Calculated properties

Compound & Space group & observed & Theory & Result \\
\hline
Ti$_{3}$TcH$_{4}$ & P4/mmm & - & DFT (r2SCAN) & electrical resistivity due to phonon scattering at 300 K in the direction of highest conductivity, calculated with r²SCAN 14.28 micro-ohm cm; resistivity anisotropy ρ$_{max}$/ρ$_{min}$ (r2SCAN) 1.1; phonon-limited resistivity at 77 K from the Ziman formula (r2SCAN) 1.27 micro-ohm cm; temperature coefficient of the phonon-limited resistivity at 300 K in r2SCAN 0.42 % per K; τ$_{Drude}$ (300 K, r2SCAN) 29.5 fs; plasma energy ħω_p (r2SCAN) 3.36 eV \\
Pt$_{2}$BeSi$_{3}$ & P$\bar{4}$m2 & - & DFT (r2SCAN) & electrical resistivity due to phonon scattering at 300 K in the direction of highest conductivity, calculated with r²SCAN 21.40 micro-ohm cm; resistivity anisotropy ρ$_{max}$/ρ$_{min}$ (r2SCAN) 1.27; phonon-limited resistivity at 77 K from the Ziman formula (r2SCAN) 3.82 micro-ohm cm; temperature coefficient of the phonon-limited resistivity at 300 K 0.37 % per K; τ$_{Drude}$ (300 K, r2SCAN) 4.7 fs; plasma energy ħω_p (r2SCAN) 6.71 eV \\
YRu$_{2}$P$_{2}$ & I4/mmm & - & DFT (r2SCAN) & electrical resistivity due to phonon scattering at 300 K in the direction of highest conductivity, calculated with r²SCAN 12.97 micro-ohm cm \\
Li$_{2}$YCu$_{2}$As$_{2}$ & R$\bar{3}$m & - & DFT (r2SCAN) & electrical resistivity due to phonon scattering at 300 K in the direction of highest conductivity, calculated with r²SCAN 48.61 micro-ohm cm; resistivity anisotropy ρ$_{max}$/ρ$_{min}$ (r2SCAN) 1.3; phonon-limited resistivity at 77 K from the Ziman formula (r2SCAN) 12.26 micro-ohm cm; temperature coefficient of the phonon-limited resistivity at 300 K in r2SCAN 0.348 % per K; τ$_{Drude}$ (300 K, r2SCAN) 6.4 fs; plasma energy ħω_p (r2SCAN) 3.65 eV \\
C49 HfSi$_{2}$ & Cmcm & plasma energy = 1.5 eV (Drude parameters from optical data collated by Nava et al.) & DFT (r2SCAN) & electrical resistivity due to phonon scattering at 300 K in the direction of highest conductivity, calculated with r²SCAN 12.11 micro-ohm cm; resistivity anisotropy ρ$_{max}$/ρ$_{min}$ (r2SCAN) 3.06; phonon-limited resistivity at 77 K from the Ziman formula (r2SCAN) 1.77 micro-ohm cm; temperature coefficient of the phonon-limited resistivity at 300 K 0.402 % per K; τ$_{Drude}$ (300 K, r2SCAN) 18.5 fs; plasma energy ħω_p (r2SCAN) 3.97 eV \\
B2 ScRh & Pm-3m & - & DFT (r2SCAN) & electrical resistivity due to phonon scattering at 300 K in the direction of highest conductivity, calculated with r²SCAN 3.64 micro-ohm cm; resistivity anisotropy ρ$_{max}$/ρ$_{min}$ (r2SCAN) 1; phonon contribution to the electrical resistivity at 77 K (Ziman formula) 0.52 micro-ohm cm; temperature coefficient of the phonon-limited resistivity at 300 K in r2SCAN 0.37 % per K; τ$_{Drude}$ (300 K, r2SCAN) 65.6 fs; plasma energy ħω_p (r2SCAN) 4.53 eV \\
SrRh$_{2}$P$_{2}$ & I4/mmm & - & DFT (r2SCAN) & electrical resistivity due to phonon scattering at 300 K in the direction of highest conductivity, calculated with r²SCAN 35.23 micro-ohm cm \\
CaRuB$_{4}$ & Cmmm & - & DFT (r2SCAN) & electrical resistivity due to phonon scattering at 300 K in the direction of highest conductivity, calculated with r²SCAN 18.42 micro-ohm cm; resistivity anisotropy ρ$_{max}$/ρ$_{min}$ (r2SCAN) 3.44; phonon contribution to the electrical resistivity at 77 K (Ziman formula) 1.66 micro-ohm cm; temperature coefficient of the phonon-limited resistivity at 300 K in r2SCAN 0.479 % per K; τ$_{Drude}$ (300 K, r2SCAN) 16.9 fs; plasma energy ħω_p (r2SCAN) 3.20 eV \\
Zr$_{6}$CoSb$_{2}$ & P$\bar{6}$2m & - & DFT (r2SCAN) & electrical resistivity due to phonon scattering at 300 K in the direction of highest conductivity, calculated with r²SCAN 26.62 micro-ohm cm \\